[r2SCAN+rVV10] Cs2Mg19Te20 (P-4m2): heat of formation = -1.04 eV atom⁻¹
[r2SCAN+rVV10] Rb2ThO3 (C2/m): heat of formation = -2.79 eV atom⁻¹
[r2SCAN + SOC] YCr4Fe8 (I4/mmm): magnetocrystalline anisotropy (MCA) = 0.058 meV per magnetic atom, dimensionless magnetic hardness (κ) = 0.85, upper bound on (BH)_max = 226 kJ/m³, spin-only magnetisation = 1.07 T
[r2SCAN] Y3Co3Si7 (Amm2): ρ (I ∥ a) at 300 K = 61 micro-ohm cm, ρ (I ∥ b) at 300 K = 53 micro-ohm cm, c-axis resistivity at 300 K = 220 micro-ohm cm
[PET-OMATPES (a learned potential that was trained on r2SCAN), at its own relaxed structure and not DFT's] orthorhombic NaBF4: heat of formation = -3.17 eV atom⁻¹; vs observed: formation enthalpy = -1844.7 kJ/mol (298 K)
[r2SCAN+U] La2MgNiO6 (C2/m): average Bader volume per La atom = 17.1 Å³, average Bader volume per Mg atom = 4.2 Å³, average Bader volume per Ni atom = 6.4 Å³, average Bader volume per O atom = 11.5 Å³
[r2SCAN] Mg5Pd2Pt (Pbam): dNN(Mg–Pt) = 2.64 Å, dNN(Mg–Pd) = 2.74 Å
[r2SCAN] SrCa4Pt2 (P21/m): dNN(Ca–Pt) = 2.87 Å, dNN(Sr–Pt) = 3.04 Å
[r2SCAN] BaSn(PO4)2 (P-3): √⟨u²⟩ per Cartesian component for Ba at 0 K = 0.040 Å, √⟨u²⟩ per Cartesian component for Sn at 0 K = 0.032 Å, √⟨u²⟩ per Cartesian component for P at 0 K = 0.040 Å, √⟨u²⟩ per Cartesian component for O at 0 K = 0.060 Å
[HSE06] NiGeSbO6 (P-31c): computed direct gap Eg^dir = 1.02 eV, computed band gap including spin-orbit coupling = 0.95 eV
[r2SCAN shifted to the HSE06 gap] AlSiP (R3m): computed optical absorption onset relative to Eg = 0.88 eV, E_onset (direct absorption, α = 10/μm) = 3.12 eV, direct optical absorption coefficient α at λ = 589 nm = 0.00 per μm, maximum theoretical PV efficiency for a 0.5-micrometer-thick absorber (direct absorption only) = 5.2 %
[r2SCAN] Ca3RhAg2 (Cmmm): L* value = 85, redness (a*) = 0.00, CIELAB b* = 7, CIELAB chroma = 7
[r2SCAN] Pd12Al3Sb (P4/mmm): imaginary part of the interband dielectric function at 3 eV = 13, imaginary part of the interband dielectric function at 5 eV = 5.9
[r2SCAN] Hf6MnBi2 (P-62m): largest spin magnetic moment in an atom-centered sphere = 2.71 Bohr magnetons
[r2SCAN] LaPd4Ga8 (I4/mmm): number of electrons in occupied 5d states per La atom = 2.3, occupied La 5d band center relative to the Fermi level = -2.76 eV, number of electrons in occupied 4f states per La atom = 0.2, occupied La 4f band center relative to the Fermi level = -2.25 eV, number of electrons in occupied 4d states per Pd atom = 9.2, occupied Pd 4d band center relative to the Fermi level = -3.75 eV
[r2SCAN] Li7TcO6 (R3): saturation magnetisation μ_0M_s = 0.19 T, P(EF) = 100 %
[r2SCAN shifted to the HSE06 gap] Zn2SnGeP4 (I-4): zero-frequency electronic refractive index = 3.14, electronic dielectric constant = 9.84, optical constant n at 589 nm = 3.66, Δn(λ → ∞) = 0.002, optical birefringence at 589 nm = 0.016, E_onset (direct absorption, α = 1/μm) = 2.05 eV
[r2SCAN with HSE06 band edges] Ca2B6O11 (P21/c), interstitial B (remark: further charges may be stable): (+3/+1) CTL below the CBM = 4.62 eV, (+1/-1) CTL below the CBM = 2.82 eV, (-1/-2) CTL below the CBM = 1.63 eV, (-2/-3) CTL below the CBM = 0.06 eV
[r2SCAN+rVV10] ZnMnGa4Se8 (C2): principal EFG component Vzz at the Zn site = 0.75 ×10²¹ V/m², Zn-site field-gradient asymmetry parameter = 0.26, absolute value of eQV_zz/h at the zinc nucleus = 2.21 MHz, highest ν_NQR(Zn) = 0.655 MHz, principal EFG component Vzz at the Mn site = 0.54 ×10²¹ V/m², Mn-site field-gradient asymmetry parameter = 0.54
[r2SCAN] Fe3Co3Si2 (R3m): max. atomic moment = 2.96 Bohr magnetons, saturation magnetisation μ_0M_s = 1.48 T, magnitude of the spin polarization at the Fermi level = 100 %, energy by which FM order is favored over the best competing order = 87 meV per magnetic atom; vs observed: Fe1.5Co1.5Si (alloy, Fm-3m): saturation moment per atom = 1.405 μB (1.8 K, SQUID magnetometry)
[MS0] Na2CdMnCl6 (R3), neutral Mn interstitial, 30-atom simulation cell: total spin magnetic moment of the cell = 20 Bohr magnetons, maximum local spin moment = 4.553 Bohr magnetons
[r2SCAN] ZnFeO4 (P2/c): elastic shear modulus = 65 GPa, modulus of elasticity = 172 GPa
[r2SCAN+rVV10] P6/mmm niobium diboride (11-20)/Cmc21 disilicon dinitride oxide (110) interface: shortest interatomic distance across the interface = 1.58 Å, interfacial dipole energy = 0.13 eV
[r2SCAN] Ta2Co on Si(001): interface energy = 0.21 J m⁻²